First-principles data

Compound; Symmetry; Case; observed; Method; Result
gamma-copper(I) iodide; -; -; formation enthalpy -67.8 kJ/mol, or -0.351 eV/atom (marshite, 298 K); PBE; energy of formation -0.14 eV/atom
Sn₃Os₂; Pbcn; -; -; r2SCAN; net moment 0.00 μB/atom
InAg₂F₅; Cmcm; -; -; r2SCAN; "gap slope with pressure -83.9 meV/GPa; computed gap slope with log volume 3.69 eV; computed least direct gap slope with log volume 2.64 eV; hydrostatic bulk modulus 44.0 GPa"
In₄PtRuSr₂; Amm2; -; -; r2SCAN; "absorption of a small sphere in water (400 to 700 nm) 20 μm²/μm³; absorption of a small sphere in water (700 to 1350 nm) 6.4 μm²/μm³"
AuTlFr₂Cl₆; Fm3̄m; -; -; r²SCAN+rVV10; "interband ε2 (0.5 eV) 8.1; interband ε2 (0.75 eV) 8.7; interband ε2 (1 eV) 9.3; interband ε2 (1.25 eV) 8.0; interband ε2 (1.5 eV) 6.0; interband ε2 (2 eV) 3.7"
Y2Rh2Zn; Immm; -; -; r2SCAN; "quadrupole coupling size (Zn) 27.5 MHz; highest NQR line (Zn) 8.02 MHz"
Pb2Si; P3m1; -; -; WC; energy of formation 0.43 eV/atom
NaAlCrF6; Imma; -; -; r²SCAN+U; "effective density of valence states at 300 K 1.2e+21 per cm³; distance to the next valence band of its spin 0.00 eV"
In₂Ag₂Au₃; C2/m; (110) surface, 7.6 Å film; -; LDA; density of states within about 0.2 eV of the Fermi level 0.316 states/eV per atom
Ag₂Y₂Te₃Se; Cm; -; -; r²SCAN+rVV10 and r²SCAN; "elastic constant (C44) 28.3 GPa; elastic constant (C55) 26.1 GPa; elastic constant (C66) 19.1 GPa; elastic constant (C15) -0.1 GPa; elastic constant (C25) -0.1 GPa; elastic constant (C35) -0.2 GPa"
rock-salt SrO; Fm-3m; -0.8% biaxial strain in the (001) plane; unstrained SrO (Fm-3m): volume 17.18 Å³/atom (diffraction); LDA; volume 16.0 Å³/atom
Fe₂Mn₂Ge₂N; C2/m; -; -; MACE-MPA-0 (machine-learned potential); energy of formation -0.08 eV/atom